| formula | symmetry | case | theory | remark | result | experimental value |
|---|---|---|---|---|---|---|
| InAl2As2Sb | I-4m2 | - | rSCAN | - | hole eff. mass (directional harmonic avg.) 0.177 m_e | - |
| SnS:Na ([Na] = 10^19.55 cm⁻³, growth temperature 300 °C, anion share 1) | - | - | VASP (PBEsol with hybrid band edges) | in holes, at the solubility limit | log10 of the doping limit in cm⁻³ 19.70 | - |
| InLi5B3 | #12 | - | DFT-r2SCAN | - | ρ 2.42 g/cm³; ΔE vs. competing phases 46 meV atom⁻¹; atomization energy per atom 3.43 eV per atom; density of states at the Fermi level 0.22 per eV per atom | - |
| ordered Al0.5Ga0.5N | #115 | - | PBEsol on HSE06 bands + SOC | - | isotropic average of the electron mobility at T = 300 K 1096 cm²/(V s); basal-plane component of the electron mobility tensor at 300 K 1099 cm²/(V s); μe along c at 300 K 1090 cm²/(V s); hole mobility μh at 300 K (averaged over directions) 44.47 cm²/(V s); μh in the basal plane at 300 K 50.42 cm²/(V s); hole mobility μh along [001] at 300 K 32.57 cm²/(V s) | Al0.5Ga0.5N (alloy, P63mc): electron mobility = 33.6 cm²/(V s) (film, doped, 1.4e+18 carriers per cm³, 295 K, Hall mobility, van der Pauw Hall effect), electron mobility = 74 cm²/(V s) (film, 4.4e+18 carriers per cm³, n-type, Si-In co-doped); Al0.5Ga0.5N (alloy, wurtzite, P63mc): hole mobility = 2.7 cm²/(V s) (film, 2.2e+17 carriers per cm³, p-type, Mg-doped, on AlN/sapphire template) |
| MoInSr2O6 | #14 | - | r2SCAN+U | - | ΔHf -2.6 eV per atom | - |
| Ir3LaB2 | #191 | - | DFT-r2SCAN | - | cell volume per atom 14 Å³/atom | volume = 13.82 Å³/atom (diffraction) |
| Y3Ni2Ge3Si | I41md | - | DFT-r2SCAN | - | cell volume per atom 19 Å³/atom | - |
| TaSiC2 | #115 | - | DFT-r2SCAN | - | (ρλ)_ab 9.492 10⁻¹⁶ Ω m²; c-axis resistivity–mean free path product 15.05 10⁻¹⁶ Ω m² | - |
| PdGeSe | #216 | - | r2SCAN+rVV10 | - | ρ 7.39 g/cm³; atomization energy per atom 3.93 eV per atom; density of states at the Fermi level 0.165 per eV per atom | - |
| AgC2N3 | #63 | - | DFT-r2SCAN | - | high-frequency dielectric constant 3.86 | - |
| FeLi2SiO4 | #111 | - | r2SCAN+U | - | maximum local magnetic moment 3.34 μ_B; spontaneous magnetization 0.00 T; FM stabilisation energy against the most favourable competing order -4 meV per magnetic atom | - |
| Co3V2TiB3 | #38 | - | DFT-r2SCAN | - | magnetization M 0.4 μB/atom | - |
| InLiSe2 | #166 | - | HSE06@PBE | - | calculated bandgap energy 1.5 eV | InLiSe2 (Pna21): band gap = 2.83 eV (298 K) |
| WTa3C2 | #156 | - | DFT-PBEsol | - | lowest Γ-point phonon frequency excluding acoustic modes (imaginary reported as negative) 73.60 cm-1; ρab (phonon-limited, 300 K) 16.66 μΩ cm; phonon-limited resistivity along the c axis at 300 K 13.88 μΩ cm; EPC constant λ 0.308; electronic mean free path at T = 300 K 10.71 nm | - |
| AlTaOs2 (110) | #225 | - | DFT-r2SCAN | - | workfunction 4.8 eV | - |
| SI2O6 | C2/c | - | r2SCAN+rVV10 | - | ρ 4.44 g/cm³; ΔE vs. competing phases -23 meV atom⁻¹; atomization energy per atom 3.28 eV per atom | - |
| AlTa3C | #221 | - | PET-OMAD-S (machine-learned potential) | - | cell volume per atom 15 Å³/atom | - |
| YbBr2 | #60 | - | r2SCAN+rVV10 | - | cell volume per atom 32 Å³/atom | YbBr2 (Pnnm): volume = 33.46 Å³/atom (diffraction) |
| LaBi2O4I | P4/mmm | - | r2SCAN+rVV10 | - | magnetization M 0.0 μB/atom | - |
| Ni4Ta | #87 | - | DFT-r2SCAN | - | ρ 11.77 g/cm³; ΔE vs. competing phases 55 meV atom⁻¹; atomization energy per atom 5.53 eV per atom; density of states at the Fermi level 1.18 per eV per atom | - |
| TaNbP2 | P-6m2 | - | DFT-PBEsol | - | ρ 8.976 g/cm³; average nearest-neighbour interatomic distance 2.521 Å; a-axis lattice constant 3.287 Å; c 6.638 Å; average P-site bond length (6 nearest neighbors) 2.521 Å | - |
| α-quartz SiO2 | - | - | DFT-PBEsol | - | lowest Γ-point phonon frequency excluding acoustic modes (imaginary reported as negative) 121.6 cm-1; isotropic average of the lattice thermal conductivity tensor at 300 K 5.071 W/(m·K); basal-plane (⊥ c) lattice thermal conductivity at T = 300 K 4.044 W/(m·K); c-axis lattice thermal conductivity at 300 K 7.126 W/(m·K); κl,avg (300 K, no isotope scattering) 5.082 W/(m·K) | thermal conductivity = 7.6 W/(m K) (quartz, 293 K), thermal conductivity = 6.69 W/(m K) (α-quartz, single crystal, in the basal plane), thermal conductivity = 12 W/(m K) (α-quartz, along c, 273 K) |
| Tl6PoO12 | #148 | - | DFT-r2SCAN | - | cell volume per atom 14 Å³/atom | - |
| PtSrN | #131 | - | linear response in PBEsol | - | λep 0.09 | - |
| GaLaH6 | #148 | - | r2SCANh | - | calculated direct band gap 3.54 eV; ρ 4.63 g/cm³ | - |
| KGe2Cl5 | #140 | - | DFT-HSE06 | - | calculated direct band gap 3.62 eV | - |
| CoVO5P | #15 | - | r2SCAN+rVV10 | - | maximum local magnetic moment 2.55 μ_B; spontaneous magnetization 0.13 T; FM stabilisation energy against the most favourable competing order -28 meV per magnetic atom | - |
| TaTiYO6 | #14 | - | DFT-r2SCAN | - | high-frequency dielectric constant 5.11; lowest optic-mode frequency ω_opt,min 66 cm-1; highest phonon frequency at Γ with the non-analytical term correction 864 cm-1 | - |
| CaB3C3 | P-62m | - | r2SCAN+rVV10 | - | ΔHf -0.2 eV per atom | - |
| Ni2CeRbAs2 | #164 | - | DFT-r2SCAN | - | ρ 6.14 g/cm³; ΔE vs. competing phases 51 meV atom⁻¹; atomization energy per atom 4.04 eV per atom; density of states at the Fermi level 0.45 per eV per atom | - |
| Co2Ta3B3Te | #12 | - | r2SCAN+rVV10 | - | ΔE vs. competing phases 119 meV atom⁻¹; atomization energy per atom 6.80 eV per atom; density of states at the Fermi level 0.36 per eV per atom | - |
| alpha-BeO | - | (0001) plane strained biaxially by -0.5% | GW (G₀W₀@PBEsol) | - | calculated minimum direct energy gap 10.51 eV | unstrained BeO (P63mc): band gap = 10.59 eV (ground-state structure, not zinc-blende) |